DFT results

Al₃LaPd₂ [P6/mmm, No. 191] was studied in r2SCAN, where its density equals 6.45 g/cm³ and its states at Fermi level equals 0.447 per eV per atom.
O₃SZn₄ [P4̄3m, No. 215] was studied in PBE, where its volume equals 14.0 Å³/atom.
K₄O₄TeW [Cm, No. 8] was studied in r2SCAN+rVV10, where its calculated band gap equals 2.39 eV.
Within r2SCAN, TbBiNb2O8 [P2] is found to have a largest coupling of a longitudinal thickness vibration of 0.8 %, a largest longitudinal piezoelectric strain coefficient of 4.2 pC/N, a largest longitudinal piezoelectric stress coefficient of 0.65 C/m², a largest transverse coefficient e31,f of a clamped film of 0.70 C/m², a largest longitudinal piezoelectric voltage coefficient of 17.8 mV m/N and a largest harvesting figure e31,f²/ε of 2.1 GPa.
CoCu [R3̄m, No. 166] was studied in rev-vdW-DF2 (remark: doubtful: it includes the strain energy of another functional's geometry), where its energy relative to the C2/m structure equals 3.90 meV/atom.
BeFe₂V [Fm3̄m, No. 225] was studied in r2SCAN, where its density equals 6.98 g/cm³, its energy above competing phases equals 134 meV/atom, its cohesive energy equals 4.49 eV/atom and its states at Fermi level equals 0.71 per eV per atom.
PbS₃Sn₂ [I4/mmm, No. 139] was studied in r2SCAN with spin-orbit coupling, where its band gap by r2SCAN with spin-orbit coupling equals 0.22 eV and its topological band gap by r2SCAN equals 0.22 eV.
Within PBE, NbRhSb [Pnma, No. 62] is found to have an energy of formation of -0.32 eV/atom.
InP was studied in TASK, where its calculated band gap equals 1.83 eV. Measurements on InP (F-43m) find a band gap of 1.35 eV (cubic (-43m)).
Within r2SCAN+U, Fe₂O₃ [C2/m, No. 12] is found to have a volume of 11.0 Å³/atom. In experiments on Fe2O3 (R-3c), the volume is 10.06 Å³/atom (diffraction).
Within r2SCAN, BeCuGaTe₃ [C222₁, No. 20] is found to have a least direct gap in r2SCAN, from whose bands the model starts of 1.21 eV.
Within HSE06, KNbO₃ [R3̄, No. 148] is found to have a calculated least direct gap of 5.43 eV and a density of 3.31 g/cm³. Measurements on KNbO3 (perovskite type) find a density of 4.62 g/cm³ (X-ray cell volume).